DFT results

Crystal; Symmetry; System; Method; Remark; Result; experiment
AlWCN; P3m1, #156; -; DFT (PBEsol); -; "(ρλ)_avg over directions 23.14 10⁻¹⁶ Ω m²; basal-plane ρλ 21.81 10⁻¹⁶ Ω m²; c-axis resistivity–mean free path product 26.33 10⁻¹⁶ Ω m²; Poisson's ratio (Hill) 0.361; polycrystalline longitudinal sound velocity 6.099 km s⁻¹; v_t (polycrystal) 2.848 km s⁻¹"; -
TaNbMo2; P4/mmm, #123; -; DFT (PBEsol); -; "lowest zone-centre optic mode frequency (negative when imaginary) 121.2 cm^-1; phonon-limited basal-plane resistivity at 300 K 4.402 μΩ-cm; electronic MFP λ_e (T = 300 K) 15.86 nm"; -
Li2SnBi; P4/mmm, #123; -; DFT (PBEsol); -; magnetic moment 0.0 μB per atom; -
MoS2: monolayer MoS2 with 4 O added, structure 7ad97c; -; -; PBEsol; -; E − E_start -5.75 eV; -
Fe2SiO4F; C2/m, #12; -; r²SCAN+U; -; "theoretical density 3.69 g/cm3; E_compound − E_competing phases 47 meV/atom"; -
MgNi4As2; P4_2/mnm, #136; -; r2SCAN meta-GGA; -; "theoretical density 7.30 g/cm3; E_compound − E_competing phases 11 meV/atom; cohesion energy 4.05 eV per atom; DOS(E_F) 0.50 per eV per atom"; -
fluorite-type lutetium dihydride; -; -; DFT (PBEsol); -; "lowest zone-centre optic mode frequency (negative when imaginary) 997.0 cm^-1; dimensionless electron–phonon coupling λ_el-ph 0.271; electronic MFP λ_e (T = 300 K) 11.77 nm"; -
CsK3Bi3; P6_3/m, #176; -; r2SCAN meta-GGA; -; V/N 55 Å3/atom; -
lithium trifluoroberyllate; Ama2, #40; -; r2SCAN meta-GGA; -; high-frequency relative permittivity 1.62; -
CsPd2Se3; R-3m, #166; -; r²SCAN+rVV10; -; "theoretical density 5.86 g/cm3; E_compound − E_competing phases 4 meV/atom; cohesion energy 3.68 eV per atom"; -
KCo2F6; P312, #149; -; r²SCAN+U; the magnetic order is undecided; magnetic moment 0.8 μB per atom; -
β-tin elemental silicon; I4_1/amd, #141; -; r2SCAN meta-GGA; -; "density of states within about 0.2 eV of the Fermi energy 0.331 states/eV per atom; average Fermi velocity 13.09 10⁵ m/s; E − E(diamond structure) 433.6 meV/atom"; -
gallium monosulfide; -; two-dimensional (2D) nanosheet, +1.5% uniaxial strain in its plane, at right angles to a shortest lattice vector; PET-OMAD-S (machine-learned potential); -; lowest zone-centre optic mode frequency (negative when imaginary) 63.29 cm^-1; -
MnAlSi; Fdd2, #43; double counting: fixed, kelvin: 600; PBEsol+DMFT at 600 K with a fixed double counting; -; "proportion of states on the magnetic ions at the poorer edge of the DMFT band gap, defined as 0 if the gap is absent or set by a broad band 0.0 %; site-averaged persistent magnetic moment μ_Mn in DMFT 0.1 Bohr magnetons"; -
SnSi3; P-4m2, #115; -; DFT (PBEsol); -; compression modulus 76 GPa; -
marcasite-type MnSb2; Pnnm; -; r2SCAN meta-GGA; -; "maximum local moment m_max 3.55 Bohr magnetons; saturation magnetisation μ_0M_s 0.00 T; abs(P(E_F)) 0.0 %; magnetic energy difference ΔE = E_other − E_FM (lowest-energy other order) -8 meV per magnetic atom"; ordered moment = 2.7 μB (for Mn, 4 K, powder neutron diffraction)